Simulation summary

formula & symmetry & case & theory & remark & result & experiment \\
\hline
Nb2Ni & Fmmm, #69 & Fmm2 order & optB86b-vdW & doubtful: it includes the strain energy of another functional's geometry & ΔE vs. Fmmm order -0.011 meV per atom & - \\
Ba2AcNbO6 & R-3, #148 & - & DFT (r2SCAN) & - & formation energy relative to the convex hull 15 meV per atom; cohesion energy 6.35 eV/atom; mass per unit volume 6.83 g/cm³; formation energy with SOC -3.245 eV/atom & - \\
SrSi6 & Cmcm, #63 & - & DFT (r2SCAN) & - & temperature coefficient of resistance (TCR) at 300 K 0.39 % per K; resistivity ρ at T = 77 K 3.1 μΩ-cm; 8 nm wire resistivity at 300 K along the best of three axes 13 μΩ-cm; 300 K current-weighted mean free path of conduction electrons 9.2 nm; Drude scattering time τ at 300 K 10 fs; electronic contribution to the thermal conductivity at 300 K (Wiedemann–Franz law) 33 W/mK & - \\
Hf3TiSn2C2 & P3m1, #156 & - & DFT (r2SCAN) & - & electronic density of states at the Fermi level N(EF) 0.40 per eV per atom & - \\
CaLaNS & R3m & at 600 K & DFT (r2SCAN) & - & phonon thermal conductivity along the a axis 2.6 W/mK; phonon thermal conductivity along b 2.6 W/mK; lattice thermal conductivity along the c axis 2.2 W/mK & - \\
NaCuF2 & R-3m & - & DFT (r2SCAN) & - & sodium electric field gradient (Vzz) -0.039 ×10²¹ V/m²; quadrupole asymmetry parameter for sodium 0.00; magnitude of CQ(Na) 0.098 MHz; position of the highest-frequency peak in the sodium NQR spectrum 0.049 MHz; copper electric field gradient (Vzz) -5.28 ×10²¹ V/m²; quadrupole asymmetry parameter for copper 0.00 & - \\
Na2HgF6 & Pnnm, #58 & - & hybrid DFT (HSE06) & - & computed energy band gap 2.60 eV & - \\
BeZnTe2 & Cm, #8 & - & GLLB-SC & - & hole effective mass (harmonic mean over directions) 0.299 m_0 & - \\
CsAg2(SeO3)2 & P-1, #2 & - & r2SCAN shifted to the HSE06 gap & - & zero-frequency electronic refractive index 2.80; electronic part of the relative permittivity (εel) 7.85; index of refraction at 589 nm 1.84; Δn (long-wavelength limit) 2.024; optical anisotropy Δn (589 nm) 0.587; direct optical absorption onset E_onset at 1 μm⁻¹ 0.79 eV & - \\
TlMnCl3 & Pnma, #62 & - & r2SCAN+U+rVV10 & - & elastic stiffness constant C11 37.3 GPa; elastic stiffness constant C12 22.7 GPa; elastic stiffness constant C13 25.5 GPa; elastic stiffness constant C22 54.1 GPa; elastic stiffness constant C23 20.9 GPa; elastic stiffness constant C33 45.8 GPa & - \\
MgCd3Te4 & P-43m, #215 & electrons in the conduction band & PBEsol on HSE06 bands with spin–orbit coupling & - & total density-of-states effective mass at 300 K 0.13 m_0; 300 K effective density of states of the band 0.11 ×10¹⁹ per cm³; modeled Seebeck coefficient at a carrier concentration of 1 × 10¹⁸ cm⁻³ and 300 K -220 μV/K; highest model-predicted power factor (PF) at 300 K 7.2 μW/(cm K²); electronic part of the relative permittivity (εel) 6.50; static dielectric constant 9.3 & - \\
RbCaSb & P4/nmm & - & r2SCAN+rVV10 & - & magnitude of CQ(Ca) 1.51 MHz; position of the highest-frequency peak in the calcium NQR spectrum 0.323 MHz; antimony electric field gradient (Vzz) 4.03 ×10²¹ V/m²; quadrupole asymmetry parameter for antimony 0.00; magnitude of CQ(Sb) 52.9 MHz; position of the highest-frequency peak in the antimony NQR spectrum 15.9 MHz & - \\
CoV5(PO4)6 & P1, #1 & - & hybrid DFT (HSE06) & - & magnitude of the largest Co magnetic moment within atomic spheres 2.61 μ_B; magnitude of the largest V magnetic moment within atomic spheres 2.18 μ_B & - \\
La4SbTe2S & P2/m, #10 & - & r2SCAN+rVV10 & - & compression modulus 64 GPa & - \\
YRuRhSi2 & I-4m2, #119 & - & DFT (r2SCAN) & - & electronic density of states at the Fermi level N(EF) 0.32 per eV per atom & - \\
YbFe2Si2 & I4/mmm & - & DFT (r2SCAN) & - & distance between the nearest iron and silicon atoms 2.38 Å; dNN(Si–Si) 2.38 Å; distance between the nearest ytterbium and silicon atoms 2.95 Å & - \\
Y2ScIr2 & C2/m & - & DFT (r2SCAN) & - & dNN(Ir–Ir) 2.62 Å; distance between the nearest scandium and iridium atoms 2.64 Å; distance between the nearest yttrium and iridium atoms 2.90 Å & - \\
Cs2ZnGe3Se8 & P2_12_12_1, #19 & - & DFT (LDA) & - & volume 27.6 Å³ per atom & volume = 30.14 Å³/atom (293 K, diffraction) \\
Sn4SeS3 & Pm, #6 & -3.6% biaxial strain in the (010) plane & DFT-PBEsol & - & volume 22.7 Å³ per atom & - \\
KTl2LaS3 & P2_1/m, #11 & - & r2SCAN+rVV10 & - & volume 30.9 Å³ per atom & - \\
Pb3CdSe4 & R-3m, #166 & - & r2SCAN+rVV10 & - & volume 27.2 Å³ per atom & - \\
Ca3O2(AsO4) & Cmc2_1, #36 & - & DFT (r2SCAN) & - & valence-band separation Ev1 − Ev2 within the VBM spin channel 0.02 eV & - \\
half-Heusler TiPtGe & - & - & r2SCAN+rVV10 & - & mass per unit volume 10.05 g/cm³; formation energy with respect to competing phases -211 meV per atom; cohesion energy 5.99 eV/atom & - \\
Ti6AuSb2 & P-62m & - & DFT (r2SCAN) & - & antimony electric field gradient (Vzz) 7.84 ×10²¹ V/m²; quadrupole asymmetry parameter for antimony 0.00; magnitude of CQ(Sb) 103 MHz; position of the highest-frequency peak in the antimony NQR spectrum 30.9 MHz & - \\